DFT results

Mg2ScPd9 [R-3m] (at 4 GPa) was studied in PBEsol, where its density of states within about 0.4 eV of the Fermi level equals 0.638 states/eV per atom.
Within r2SCAN+SOC, beta-tungsten monoboride [Cmcm] (+2.4% isotropic strain within the (001) plane) is found to have a volume of 10.6 Å³ per atom. Measurements on unstrained WB (I41/amd) find a volume of 10.27 Å³/atom (diffraction).